Simulation summary

Zr2Mn [P-3m1] | r²SCAN | distance to the convex hull: 169 meV/atom | energy of cohesion: 4.79 eV per atom | D(E_F): 0.67 per eV per atom | band-structure Sommerfeld coefficient γ_band: 4.77 mJ/(mol K²) | crystal density: 6.47 g/cm3
BaIr2Zn5 [Immm] | r²SCAN | distance to the convex hull: 85 meV/atom | energy of cohesion: 3.23 eV per atom | D(E_F): 0.41 per eV per atom | band-structure Sommerfeld coefficient γ_band: 7.76 mJ/(mol K²) | crystal density: 8.63 g/cm3 | DFT+SOC formation energy: -0.262 eV per atom
SrMg2AuGe [I4mm] | r²SCAN | distance to the convex hull: 8 meV/atom | energy of cohesion: 3.12 eV per atom | D(E_F): 0.36 per eV per atom | band-structure Sommerfeld coefficient γ_band: 4.25 mJ/(mol K²) | crystal density: 5.78 g/cm3 | DFT+SOC formation energy: -0.631 eV per atom
LaPtIn [Pnma] | r²SCAN | distance to the convex hull: 17 meV/atom | energy of cohesion: 5.09 eV per atom | D(E_F): 0.50 per eV per atom | band-structure Sommerfeld coefficient γ_band: 3.57 mJ/(mol K²) | crystal density: 10.38 g/cm3 | DFT+SOC formation energy: -1.073 eV per atom; vs measured: LaPtIn (P-62m): Sommerfeld coefficient 7.35 mJ/(mol K²) (at a low temperature, from the heat capacity, on a polycrystal)
La2Pt4Sn3Ge [P-4m2] | r²SCAN | distance to the convex hull: 42 meV/atom | energy of cohesion: 5.39 eV per atom | D(E_F): 0.53 per eV per atom | band-structure Sommerfeld coefficient γ_band: 12.5 mJ/(mol K²) | crystal density: 11.21 g/cm3 | DFT+SOC formation energy: -0.939 eV per atom
Pd5P [C2/m] | r²SCAN | distance to the convex hull: 26 meV/atom | energy of cohesion: 4.33 eV per atom | D(E_F): 0.46 per eV per atom | band-structure Sommerfeld coefficient γ_band: 6.54 mJ/(mol K²) | crystal density: 10.47 g/cm3
Hf4Ir3Zn [I4/mmm] | r²SCAN | distance to the convex hull: 64 meV/atom | energy of cohesion: 6.85 eV per atom | D(E_F): 0.43 per eV per atom | band-structure Sommerfeld coefficient γ_band: 8.16 mJ/(mol K²) | crystal density: 15.77 g/cm3 | DFT+SOC formation energy: -0.816 eV per atom
Ni4GaGe3 [Pmc21] | r²SCAN | distance to the convex hull: 20 meV/atom | energy of cohesion: 4.41 eV per atom | D(E_F): 0.40 per eV per atom | band-structure Sommerfeld coefficient γ_band: 7.60 mJ/(mol K²) | crystal density: 8.20 g/cm3
Ga4Al2Sn [P-1] | r²SCAN | distance to the convex hull: 145 meV/atom | energy of cohesion: 2.97 eV per atom | D(E_F): 0.37 per eV per atom | band-structure Sommerfeld coefficient γ_band: 6.16 mJ/(mol K²) | crystal density: 5.68 g/cm3 | DFT+SOC formation energy: 0.147 eV per atom
Nb6VNi [I4/mmm] | r²SCAN | distance to the convex hull: 100 meV/atom | energy of cohesion: 5.97 eV per atom | D(E_F): 0.89 per eV per atom | band-structure Sommerfeld coefficient γ_band: 16.80 mJ/(mol K²) | crystal density: 8.34 g/cm3
Cr2ZnN [R3m] | r²SCAN | distance to the convex hull: 126 meV/atom | energy of cohesion: 3.66 eV per atom | D(E_F): 0.21 per eV per atom | band-structure Sommerfeld coefficient γ_band: 2.00 mJ/(mol K²) | crystal density: 6.62 g/cm3
Cu3Zn4Al [C2/m] | r²SCAN | distance to the convex hull: 37 meV/atom | energy of cohesion: 2.75 eV per atom | D(E_F): 0.18 per eV per atom | band-structure Sommerfeld coefficient γ_band: 3.44 mJ/(mol K²) | crystal density: 7.70 g/cm3
Hf5Bi4 [I4/m] | r2SCAN+rVV10 | distance to the convex hull: 37 meV/atom | energy of cohesion: 5.08 eV per atom | D(E_F): 0.76 per eV per atom | band-structure Sommerfeld coefficient γ_band: 16.20 mJ/(mol K²) | crystal density: 12.38 g/cm3 | DFT+SOC formation energy: -0.214 eV per atom
Sr3Rh2Ga2 [Pbcm] | r²SCAN | distance to the convex hull: 52 meV/atom | energy of cohesion: 3.68 eV per atom | D(E_F): 0.44 per eV per atom | band-structure Sommerfeld coefficient γ_band: 7.21 mJ/(mol K²) | crystal density: 5.79 g/cm3
BaNiSn [P21/c] | r²SCAN | distance to the convex hull: 65 meV/atom | energy of cohesion: 3.82 eV per atom | D(E_F): 0.32 per eV per atom | band-structure Sommerfeld coefficient γ_band: 2.28 mJ/(mol K²) | crystal density: 6.32 g/cm3 | DFT+SOC formation energy: -0.501 eV per atom
YTiS3 [P21/c] | r²SCAN | distance to the convex hull: 86 meV/atom | energy of cohesion: 5.47 eV per atom | D(E_F): 0.04 per eV per atom | band-structure Sommerfeld coefficient γ_band: 0.45 mJ/(mol K²) | crystal density: 4.10 g/cm3
CuNbTe2 [P21/m] | r²SCAN | distance to the convex hull: 24 meV/atom | energy of cohesion: 4.12 eV per atom | D(E_F): 0.34 per eV per atom | band-structure Sommerfeld coefficient γ_band: 3.20 mJ/(mol K²) | crystal density: 7.53 g/cm3 | DFT+SOC formation energy: -0.392 eV per atom
Sr2RhPdBi4 [Amm2] | r2SCAN+rVV10 | distance to the convex hull: 51 meV/atom | energy of cohesion: 3.65 eV per atom | D(E_F): 0.38 per eV per atom | band-structure Sommerfeld coefficient γ_band: 7.20 mJ/(mol K²) | crystal density: 8.79 g/cm3 | DFT+SOC formation energy: -0.572 eV per atom
BaAuI6 [P-1] | r2SCAN+rVV10 | distance to the convex hull: 66 meV/atom | energy of cohesion: 2.59 eV per atom | D(E_F): 0.14 per eV per atom | band-structure Sommerfeld coefficient γ_band: 2.64 mJ/(mol K²) | crystal density: 5.63 g/cm3 | DFT+SOC formation energy: -0.738 eV per atom
Mg2FeIr5Si2 [P4/mbm] | r²SCAN | distance to the convex hull: 64 meV/atom | energy of cohesion: 5.81 eV per atom | D(E_F): 0.25 per eV per atom | band-structure Sommerfeld coefficient γ_band: 5.8 mJ/(mol K²) | crystal density: 12.71 g/cm3 | DFT+SOC formation energy: -0.479 eV per atom
Al5Ge [Cmmm] | r²SCAN | distance to the convex hull: 105 meV/atom | energy of cohesion: 3.54 eV per atom | D(E_F): 0.37 per eV per atom | band-structure Sommerfeld coefficient γ_band: 5.16 mJ/(mol K²) | crystal density: 3.54 g/cm3
LaInSn6 [P4/mmm] | r²SCAN | distance to the convex hull: 119 meV/atom | energy of cohesion: 3.42 eV per atom | D(E_F): 0.37 per eV per atom | band-structure Sommerfeld coefficient γ_band: 6.96 mJ/(mol K²) | crystal density: 7.34 g/cm3 | DFT+SOC formation energy: -0.177 eV per atom
V5Ru [Cmmm] | r²SCAN | distance to the convex hull: 10 meV/atom | energy of cohesion: 5.19 eV per atom | D(E_F): 0.96 per eV per atom | band-structure Sommerfeld coefficient γ_band: 13.56 mJ/(mol K²) | crystal density: 7.48 g/cm3
Pd2CuAu2 [C2/m] | r²SCAN | distance to the convex hull: 28 meV/atom | energy of cohesion: 3.89 eV per atom | D(E_F): 0.33 per eV per atom | band-structure Sommerfeld coefficient γ_band: 3.90 mJ/(mol K²) | crystal density: 14.51 g/cm3 | DFT+SOC formation energy: -0.114 eV per atom